Computed values

formula  symmetry  case  measured  method  remark  result
lead (111)/lanthanum oxide (0001)  -  -  -  r2SCAN+rVV10 with HSE06 band edges  -  barrier height Φ_Bn 2.25 eV
trigonal Ba6RhPdAu  P-31c  -  -  r2SCAN  -  D(E_F) with spin-orbit interaction 0.60 per eV per atom
Cd5OS4  Cmc21  -  -  DD-r2SCANH with spin-orbit coupling  -  energy by which the lowest direct gap exceeds the band gap with the DD-r2SCANH functional 0.00 eV
cubic Fr2ReCl6  Fm-3m  -  -  r2SCAN+rVV10  -  electron occupation of the 5d subshell per rhenium atom 4.9; Re 5d-band center vs. VBM (occupied states) -2.94 eV; electron occupation of the 3p subshell per chlorine atom 5.5; Cl 3p-band center vs. VBM (occupied states) -2.67 eV
CaLaFe2O6  P21/m  -  -  r2SCAN+U  -  Drude plasma energy ħΩ_p 0.85 eV; √⟨v_F²⟩ 2.54 ×10⁵ m/s; λ × ρ_0 184 ×10⁻¹⁶ Ω m²; min. plasma freq. 0.29 eV; maximum Drude plasma frequency 1.19 eV; ρ × λ (best axis) 102 ×10⁻¹⁶ Ω m²
G-phase Hf6Co16Si7  -  -  -  PBEsol+DMFT at 600 K with a fixed double counting  -  percentage of magnetic-ion-derived states at the poorer edge of the DMFT gap E_g, reported as 0 if E_g is zero or set by a wide band 0.00 %; mean persistent Co moment (DMFT) 0.23 μ_B
monoclinic Mg3Hf2TiN6  C2/m  -  -  r2SCAN  -  elastic stiffness C44 126 GPa; elastic stiffness C55 179 GPa; elastic stiffness C66 177 GPa; elastic stiffness C15 -7.4 GPa; elastic stiffness C25 19.1 GPa; elastic stiffness C35 39.4 GPa
tetragonal Sc2Ru5B2Sb  P4/mbm  -  -  r2SCAN  -  average volume per atom 13.7 Å^3/atom
rhombohedral Ba2HfP2N6  R-3m  -  -  r2SCAN  -  average volume per atom 15.0 Å^3/atom
alpha-Al4SiC4  -  -  linear thermal expansion coefficient = 7.16 10⁻⁶/K (polycrystal, 295 to 1473 K)  r2SCAN  -  mean linear CTE at 300 K 4.7 ppm/°C; average linear thermal expansion coefficient between 300 and 1000 K 6.7 ppm/°C; fully quasi-harmonic thermal expansion coefficient at 300 K 4.8 ppm/°C; thermodynamic Gruneisen parameter (300 K) 1.05; thermal pressure coefficient γ_V at 300 K 2.5 MPa/K; zero-point volume expansion 0.89 % of volume
orthorhombic Fe2CoSi  Pmmm  -  -  r2SCAN  -  mean Bader atomic volume of iron 10.4 Å³; mean Bader atomic volume of cobalt 11.2 Å³; mean Bader atomic volume of silicon 11.8 Å³
hexagonal boron nitride  -  point defect W_B  -  HSE06  -  (+/2+) double donor level above the valence band 0.92 eV; (+/2+) double donor level below the conduction band 4.60 eV; (0/+) donor level above the valence band 3.02 eV; (0/+) donor level below the conduction band 2.50 eV; (−/0) acceptor level above the valence band 3.76 eV; (−/0) acceptor level below the conduction band 1.76 eV
triclinic C2H9CoNO7P2  P-1  -  -  r2SCAN+U+rVV10  -  bulk-to-shear modulus ratio 1.80; longitudinal speed of sound 5.48 km s⁻¹; shear-wave speed c_s 3.10 km s⁻¹; average speed of sound 3.44 km s⁻¹; θ_D 498 K; minimal lattice thermal conductivity (k_min) 1.5 W/m·K
tetragonal Rh2PtGa  P4/mmm  -  -  r2SCAN  -  lowest zone-center optical phonon frequency (negative if imaginary) 109.3 cm-1
tetragonal Ba2Pt4Sn3Bi  P-4m2  -  -  r2SCAN  -  free-carrier plasma energy without interband screening 3.90 eV; lowest principal unscreened plasma frequency 2.24 eV; lowest plasmon frequency 11.65 eV; localized surface plasmon resonance quality factor −ε_1/ε_2 at 633 nm 0.61; solar absorptivity of the opaque material 39 %; visible light transmittance of a 10 nm film 37 %
MnCu6Ga2  C2/m  -  -  r2SCAN  -  electron occupation of the 4p subshell per gallium atom 2.7; occupied Ga 4p band centre relative to E_F -3.75 eV
tetragonal Sc4MgPt5  P4/mmm  -  -  r2SCAN  -  dip position in the reflection spectrum 400 nm; reflectance at the dip 20 %
monoclinic AuSbO3  C2/m  -  -  r2SCAN  -  ΔE_f -0.97 eV per atom
trigonal Rb2LaScS4  P-3m1  -  -  HISS  -  theoretical energy band gap 3.43 eV
a-Al0.8P0.2O1.7  -  -  -  r2SCAN  a learned potential made the glass  low-frequency dielectric constant 6.372
BaCaPCl  R3m  -  -  r2SCAN+rVV10  -  Ca quadrupolar coupling magnitude 2.58 MHz; highest Ca NQR frequency 0.554 MHz; electric field gradient V_zz at P 1.40 ×10²¹ V/m²; asymmetry parameter η of the P EFG tensor 0.00; electric field gradient V_zz at Cl -1.88 ×10²¹ V/m²; asymmetry parameter η of the Cl EFG tensor 0.00
monoclinic C8H2Cl2O4Zn  P21/c  -  -  r2SCAN+rVV10  -  electron effective mass m* 4.50 m₀
monoclinic potassium carbodiimide (K2CN2)  C2/m  -  -  PBEsol  -  ΔE_f -0.53 eV per atom
R-3m YOF(0001) on Pnma GeSe(100)  -  -  -  r2SCAN+rVV10  -  W_sep 0.31 J m⁻²; d_min (film–substrate) 2.79 Å; interface dipole 0.06 eV
Cr2WO6  Pbcn  -  Cr2WO6 (P42/mnm): volume = 10.35 Å³/atom (diffraction)  r2SCAN+U  -  average volume per atom 10.2 Å^3/atom
monoclinic LiWO3  Cc  -  -  r2SCAN+U  -  mass per unit volume 7.68 g/cm^3; decomposition energy ΔE_d (compound minus competing phases) 38 meV atom⁻¹; density of states at the Fermi level 0.05 per eV per atom
tetragonal BaIrCuGa2  P4/mmm  193Ir Mössbauer effect  -  r2SCAN  -  isomer shift at Ir nuclei with respect to a metallic Ir absorber 0.54 mm/s
orthorhombic MoRuRhIr  Pmmm  -  -  r2SCAN  -  electron occupation of the 5d subshell per iridium atom 7.8; occupied Ir 5d band centre relative to E_F -3.73 eV
K4SiS4  P42/nmc  -  -  r2SCAN+rVV10  -  incompressibility 26 GPa
monoclinic MgNiF5  C2/c  -  -  r2SCAN+U  -  theoretical lowest direct bandgap 1.68 eV
trigonal Hf3Zr3IrSb2  P31m  point defect Mo_Zr, site fraction 1/9  -  r2SCAN+rVV10  -  density of electronic states g(E) within roughly 0.4 eV on either side of the Fermi level 0.633 states/eV per atom
triclinic Sr2FeN2  P-1  -  -  r2SCAN  -  N_v at 300 K 2.4e+20 cm⁻³; VB1–VB2 splitting in the spin channel of the VBM 0.01 eV; separation of the valence-band edges of the two spin channels 0.04 eV